compound, space group, functional, remark, bulk/shear modulus ratio, P-wave velocity V_P [km s⁻¹], transverse sound velocity [km s⁻¹], v_m [km s⁻¹], Debye temperature θ_D [K], minimum lattice contribution to the thermal conductivity [W/mK], observed
CsAuF6, R-3, r²SCAN, -, 2.46, 2.12, 1.09, 1.22, 139, 0.35, -
orthorhombic Y4AlGe3, "Pmm2, #25", r²SCAN, "metallic, and in good metals electrons carry most of the heat", 1.40, 5.44, 3.29, 3.63, 379, 0.82, -
cubic MgZnCo4S8, "F-43m, #216", r²SCAN, -, 2.10, 6.53, 3.53, 3.93, 463, 1.2, -
La3Ru2Zn4, C2/m, r²SCAN, "metallic, and in good metals electrons carry most of the heat", 3.37, 3.52, 1.62, 1.83, 194, 0.48, -
monoclinic BaAgMgF6, "C2/m, #12", r²SCAN, -, 2.23, 4.30, 2.28, 2.55, 309, 0.82, -
La5Sc, Cmmm, r²SCAN, "metallic, and in good metals electrons carry most of the heat", 1.32, 2.87, 1.76, 1.95, 176, 0.33, -
orthorhombic TaVP, "Pnma, #62", r²SCAN, "metallic, and in good metals electrons carry most of the heat", 1.90, 6.23, 3.46, 3.86, 479, 1.3, -
tetragonal YNi2IrB, "P4/mmm, #123", r²SCAN, "metallic, and in good metals electrons carry most of the heat", 3.14, 5.03, 2.38, 2.67, 334, 0.96, -
hexagonal KZnSb, "P63/mmc, #194", r2SCAN+rVV10, -, 1.36, 3.82, 2.33, 2.57, 245, 0.48, -
triclinic Mn3Cr2Ti(PO4)6, "P1, #1", r2SCAN+U, -, 2.72, 7.72, 3.83, 4.30, 562, 1.6, -
cubic YNi4Cd, "F-43m, #216", r²SCAN, "metallic, and in good metals electrons carry most of the heat", 2.16, 5.24, 2.80, 3.13, 386, 1.0, -
orthorhombic NaAgMoO4, "Pnma, #62", r²SCAN, -, 2.54, 4.03, 2.05, 2.29, 280, 0.76, -
orthorhombic Nd2NiB10, "Pbam, #55", r²SCAN, "metallic, and in good metals electrons carry most of the heat", 1.28, 8.27, 5.12, 5.64, 776, 2.2, -
orthorhombic NdOs2B2, "Fddd, #70", r²SCAN, "metallic, and in good metals electrons carry most of the heat", 3.13, 4.94, 2.34, 2.63, 317, 0.88, -
orthorhombic YSc5Rh6, "Cmmm, #65", r²SCAN, "metallic, and in good metals electrons carry most of the heat", 2.63, 5.35, 2.69, 3.01, 348, 0.90, -
Ti3Al, Pm-3n, r²SCAN, "metallic, and in good metals electrons carry most of the heat", 1.83, 6.75, 3.79, 4.22, 491, 1.2, "Ti3Al (P63/mmc): Debye temperature 495 K (polycrystal, calorimetric, specific heat)"